| Compound | Symmetry | Case | Method | Remark | Result | experiment |
|---|---|---|---|---|---|---|
| BaInAlF6 | P312 | - | r²SCAN | - | ρ_calc 3.961 g/cm^3; average nearest-neighbor distance 2.013 Å; cell parameter a 6.096 Å; c-axis lattice parameter 5.120 Å; mean distance between the barium site and the 6 closest atoms 2.566 Å | - |
| Ti2HfMoC4 | C2/m | under biaxial strain of +0.75% in the (001) plane | HSE06 | - | electronic DOS in a window of about ±0.2 eV centered on the Fermi energy 0.266 states/eV per atom; strain-induced change in total energy 2.426 meV atom⁻¹; mean in-plane stress σ_∥ (positive = tensile) 4.742 GPa | - |
| AlB2-type ZrB2 | P6/mmm | +4.5% shear strain between [0001] and [1-100] | optB86b-vdW | - | electronic DOS in a window of about ±0.2 eV centered on the Fermi energy 0.108 states/eV per atom; strain-induced change in total energy 16.41 meV atom⁻¹; tangential stress 11.46 GPa | - |
| D022 Pd3In | - | - | PET-OMAD-S (machine-learned potential) | - | volume per atom 15.6 Å³ per atom | - |
| SiH3Br | Cmc2_1 | at 4 gigapascals | HSE06+BSE | - | lowest direct exciton binding energy 0.661 eV; E_opt (first bright exciton) 5.105 eV; n(589 nm) with excitonic effects 2.047 | - |
| amorphous Hf53Sr30Sc17 oxide | - | - | r²SCAN | a learned potential made the glass | static relative permittivity 16.891 | - |
| C20H40CuN6O8 | P-1 | - | r2SCAN+rVV10 | - | 2p orbital population per N atom (occupied states) 3.8; mean energy of the filled nitrogen 2p states measured from the valence band edge -5.66 eV; 1s orbital population per H atom (occupied states) 0.6; mean energy of the filled hydrogen 1s states measured from the valence band edge -6.62 eV; 3d orbital population per Cu atom (occupied states) 9.3; mean energy of the filled copper 3d states measured from the valence band edge -2.10 eV | - |
| PdAg4Sn | - | (100) film, about 9 Å thick (on the ordered crystal's own axes), with Au for the outermost Ag | r²SCAN | - | calculated bandgap energy 0.00 eV | - |
| V4ZnAsN2 | P-6m2 | - | r²SCAN | - | minimum vanadium–nitrogen bond distance d_min 2.00 Å; minimum vanadium–arsenic bond distance d_min 2.54 Å; minimum vanadium–zinc bond distance d_min 2.73 Å | - |
| AuIn5Se8 | P-42m | - | r2SCAN+rVV10 shifted to the HSE06 gap | - | long-wavelength index of refraction 2.82; electronic dielectric constant 7.94; real refractive index (589 nm) 3.00; zero-frequency electronic birefringence Δn(0) 0.048; Δn at 589 nm 0.140; direct-transition absorption onset at α = 1 × 10⁴ cm⁻¹ 1.02 eV | - |
| IrPdB | Fdd2 | - | r²SCAN | - | volume per atom 12.4 Å³ per atom | volume = 12.26 Å³/atom (diffraction) |
| Rb3Sb2Br9 | P-3m1 | - | r2SCAN+rVV10 | - | ΔE_f -1.27 eV atom⁻¹ | - |
| HfVFe4 | F-43m | - | r²SCAN | - | 5d orbital population per Hf atom (occupied states) 3.2; normalized first moment of the occupied Hf 5d projected density of states about E_F -2.64 eV; 3d orbital population per V atom (occupied states) 3.8; normalized first moment of the occupied V 3d projected density of states about E_F -2.13 eV; 3d orbital population per Fe atom (occupied states) 6.8; normalized first moment of the occupied Fe 3d projected density of states about E_F -2.69 eV | - |
| La2Cu3Ga5 | Ibam | - | r²SCAN | - | 5d orbital population per La atom (occupied states) 2.2; normalized first moment of the occupied La 5d projected density of states about E_F -2.26 eV; 4f orbital population per La atom (occupied states) 0.2; normalized first moment of the occupied La 4f projected density of states about E_F -1.70 eV; 3d orbital population per Cu atom (occupied states) 9.7; normalized first moment of the occupied Cu 3d projected density of states about E_F -3.24 eV | - |
| Sr2NiAuN | P4/mmm | - | r²SCAN | - | minimum nickel–nitrogen bond distance d_min 1.79 Å; minimum strontium–nitrogen bond distance d_min 2.69 Å; minimum strontium–gold bond distance d_min 3.23 Å | - |
| Al2Te2BrCl | Cm | - | r2SCAN+rVV10 | - | bandgap pressure coefficient α_P -72.1 meV/GPa; calculated bandgap volume deformation potential α_V 0.90 eV; calculated dE_g^dir/d ln V -0.24 eV; bulk modulus 12.5 GPa | - |
| Mg2NiTa2O8 | C2/c | - | r2SCAN+U | - | average vibrational frequency of the magnesium atoms 338 1/cm; average vibrational frequency of the nickel atoms 210 1/cm; average vibrational frequency of the tantalum atoms 182 1/cm; average vibrational frequency of the oxygen atoms 470 1/cm | - |
| MnV2Se2S2 | C2/m | T = 300 K | r²SCAN | - | lattice thermal conductivity κ_L of an individual 100 nm crystallite along the a axis 2.1 W/(m K); κ_L ∥ b (within one 100 nm grain) 4.0 W/(m K); c-axis lattice thermal conductivity of a single 100 nm grain 2.9 W/(m K) | - |
| Ca2Pt8Si | Amm2 | - | r²SCAN | - | N(E_F) 0.43 per eV per atom | - |
| La2Rh2In | P4/mbm | - | r²SCAN | - | energy of the highest-frequency phonon mode 18 meV | - |
| diamond-cubic Ge | Fd-3m | complex formed by substitutional boron and the oxygen interstitial | HSE06 | - | total magnetic moment in charge state -1 0 Bohr magnetons | - |
| NiHfTe2 | Cmce | - | r2SCAN+rVV10 | - | E_exf per unit area 21.6 meV/Å²; E_exf 71 meV atom⁻¹; Fermi-level DOS of the isolated layer 0.14 per eV per atom; VB–CB overlap (monolayer) 0.34 eV; monolayer WF 4.70 eV | - |
| LiNbO2 | R3m | - | r²SCAN | signs depend on the cell's orientation | piezoelectric polarisation per unit strain, e15 -0.87 C/m²; piezoelectric polarisation per unit strain, e22 -0.35 C/m²; piezoelectric polarisation per unit strain, e31 -0.26 C/m²; piezoelectric polarisation per unit strain, e33 0.03 C/m² | - |
| La4N2F | P-3m1 | - | PBEsol | - | total magnetic moment per atom 0.00 μB/atom | - |